Computed values

At the PBEsol level, TaGaAs (P4/nmm) shows a volume of 16.6 Å³/atom.
In experiments on C6H7NO3 (P21/m), the volume is 9.54 Å³/atom (200 K, diffraction). At the HSE06+D3 level, C6H7NO3 (P21/m) shows a volume of 9.4 Å³/atom.
At the PET-MAD-S 1.6 (machine-learned potential) level, ZnZrN2 (I41/amd) shows a volume of 11.7 Å³/atom.
According to MS1, YScCTe (P-6m2) has a volume of 20.4 Å³/atom.
According to r²SCAN+D3(BJ)-ATM, Zr2Rh2AsP (P-4m2) has a volume of 18.0 Å³/atom.
According to r2SCAN, PdAu3In2 (C2/m) has a volume of 18.9 Å³/atom.
According to rev-vdW-DF2, Al5AgSe8 (F-43m) has a volume of 22.5 Å³/atom.
At the HSE06+D3 level, AgGaP2S6 (P-31c) shows a volume of 19.5 Å³/atom.
According to r²SCAN+U, Rb2UBr4Cl2 (C2/m) has a volume of 35.1 Å³/atom.
According to r²SCAN+rVV10, Mg3SbN (Pm-3m) has a volume of 16.3 Å³/atom.
At the N12 level, beryllium sulfide (P42/mnm) shows a volume of 14.4 Å³/atom.
At the r²SCAN+D3(BJ)-ATM level, Ca2GaAl (Cmcm) shows a volume of 24.2 Å³/atom.
According to PBE0, Rb2K2BeP2 (R-3m) has a volume of 34.4 Å³/atom.
At the PET-MAD-S 1.6 (machine-learned potential) level, Ru2Al3 (I4/mmm) shows a volume of 13.6 Å³/atom.
At the r2SCAN level, BiHf3N2 (P63/mmc) shows a volume of 15.5 Å³/atom.
According to PBEsol, RhCo3Ag3Cu (P-4m2) (-2.25% biaxial strain in the (110) plane) has a volume of 13.1 Å³/atom.